Simulation summary

Compound, Symmetry, System, Theory, Remark, Result, measured
C9H6Cd2Cl3N7, "P21, No. 4", -, HSE06, -, calculated least direct gap 4.30 eV; calculated band gap with spin-orbit coupling 4.26 eV, -
Na6SeO6, R-3, -, r2SCAN shifted to the HSE06 gap, -, refractive index at long wavelengths 1.69; electronic permittivity 2.86; refractive index at 589 nm 1.73; birefringence at long wavelengths 0.055; birefringence at 589 nm 0.063; Abbe number 22, -
Sc2Te3, P-31c, -, r2SCAN+rVV10, -, volume 29.9 Å³ per atom, "Sc2Te3 (Fddd): volume = 29.41 Å³/atom (298 K, diffraction)"
NbAl3/AlN(0001) Schottky junction, -, -, r2SCAN with HSE06 band edges, this method failed its lab check, electron barrier 2.99 eV; hole barrier 2.62 eV, -
Sr2MgH6, P-3m1, holes, r2SCAN with spin–orbit coupling, -, highest power factor over relaxation time (300 K) 20 ×10¹⁰ W/(m K² s); highest power factor over relaxation time (600 K) 38 ×10¹⁰ W/(m K² s); highest power factor over relaxation time (900 K) 58 ×10¹⁰ W/(m K² s), -
NbWMoS6, Cm, -, optB88-vdW, doubtful: it includes the strain energy of another functional's geometry, energy of formation -1.14 eV per atom, -
Li1 S1 Tl1, "P4/nmm, No. 129", "lithium-site magnesium (Mg_Li), in the growth that favours it most", r2SCAN+rVV10 with HSE06 band edges, -, formation energy with Fermi level at valence band top (charge +1) -0.87 eV; formation energy with Fermi level at valence band top (charge 0) 0.64 eV, -
NaBiTiO4, P21/c, -, r2SCAN, -, "holes' least distance to the next band, among the states near their edge 0.00 eV; distance from the holes' edge to the other spin's 0.00 eV", -
Ba2 Cl1 Cu1 O2, "R-3m, No. 166", hole carriers, r2SCAN with spin–orbit coupling, "The holes are so heavy that they may hop rather than move in bands, which the calculation assumes", highest power factor over relaxation time (300 K) 11 ×10¹⁰ W/(m K² s); highest power factor over relaxation time (600 K) 12 ×10¹⁰ W/(m K² s); highest power factor over relaxation time (900 K) 11 ×10¹⁰ W/(m K² s), -
As1 Au1 Sr1, "P-6m2, No. 187", at 1.5 GPa, r2SCAN, -, density of states within about 0.2 eV of the Fermi level 0.053 states/eV per atom, -
MgZr3N, Pmmm, -, r2SCAN, -, nearest neighbours (Zr–N) 2.21 Å; nearest neighbours (Mg–Zr) 3.25 Å, -
Mo2 W1, "I4/mmm, No. 139", -, r2SCAN, -, nearest neighbours (Mo–Mo) 2.73 Å; nearest neighbours (W–Mo) 2.73 Å, -
Bi1 F3, "Imm2, No. 44", -, r2SCAN+rVV10, -, volume 14.0 Å³ per atom, "Bi1 F3 (Fm-3m): volume = 12.09 Å³/atom (295 K, diffraction)"
CaPdF6, Fm-3m, +2% biaxial strain in the (111) plane, PET-OMat-S (machine-learned potential), -, "energy relative to the unstrained cell 1.976 meV/atom; mean in-plane stress, positive in tension 0.865 GPa", -
Ag1 Pr1 Sn1, "P63mc, No. 186", hole carriers, HSE06, -, Seebeck coefficient at 600 K (doping 1e+18 per cm³) -25 μV/K; Seebeck coefficient at 600 K (doping 1e+19 per cm³) -24 μV/K; Seebeck coefficient at 600 K (doping 1e+20 per cm³) -19 μV/K; Seebeck coefficient at 600 K (doping 1e+21 per cm³) 26 μV/K, -
Mn2Co4GaGe, R-3m, -, r2SCAN+DMFT at 600 K with a fixed double counting, -, "magnetic ions' share of the states at the poorer edge of the gap by DMFT, taken as 0 if there is no gap or a wide band sets it 0.00 %", -
CdZnS2, I-42d, -, r2SCAN, -, lowest optical phonon at the zone centre (negative if imaginary) 65.22 cm⁻¹; mean lattice thermal conductivity at 300 K 10.69 W/(m K); lattice thermal conductivity across the c axis at 300 K 11.10 W/(m K); mean lattice thermal conductivity at 300 K with a single isotope of each element 11.18 W/(m K), -
As1 O6 Sr1 V1, "P312, No. 149", -, PBEsol+DMFT, -, largest lasting moment of a d shell in the paramagnet 0.000 μB; largest instantaneous moment of a d shell 1.427 μB, -
La2 Mg1 Te5 Zn1, "Cmc21, No. 36", -, HSE06, -, calculated band gap 1.37 eV, -
Ge4 Hf3 Pd4 Zr1, "Pm, No. 6", +0.5% biaxial strain in the (001) plane, PBE0, -, "energy relative to the unstrained cell 0.792 meV/atom; mean in-plane stress, positive in tension 1.487 GPa", -
Co8 Nb1, "I4/mmm, No. 139", -, r2SCAN, -, wavelength (dip in reflectance) 520 nm; reflectance (dip in reflectance) 59 %, -
Sr2PtAl, R3m, -, HSE06, without LO-TO splitting, top optical phonon 289 cm⁻¹, -
half-Heusler YNiBi, -, hole carriers, r2SCAN with spin–orbit coupling, "The undoped crystal's own electrons and holes change the coefficient by 10 μV/K or more up to 10¹⁸ per cm³ at 300 K, up to 10¹⁹ at 600 K and up to 10²⁰ at 900 K, and the second set's often at heavier doping and lower temperature too. Those values, of which some even have their sign reversed, hang on the gap, and on giving electrons and holes the same relaxation time. HSE06 gives these bands a gap of 0.17 eV", Seebeck coefficient at 900 K (doping 1e+18 per cm³) -9 μV/K; Seebeck coefficient at 900 K (doping 1e+19 per cm³) 16 μV/K; Seebeck coefficient at 900 K (doping 1e+20 per cm³) 141 μV/K; Seebeck coefficient at 900 K (doping 1e+21 per cm³) 79 μV/K, -
Ba1 Ga3 O7 Y1, "Cmm2, No. 35", -, r2SCAN, -, "electrons per atom (filled shells, Ba 5p) 5.9; band centre from the valence band top (filled shells, Ba 5p) -9.89 eV; electrons per atom (filled shells, Y 4d) 1.1; band centre from the valence band top (filled shells, Y 4d) -2.14 eV; electrons per atom (filled shells, Ga 4s) 0.5; band centre from the valence band top (filled shells, Ga 4s) -4.99 eV", -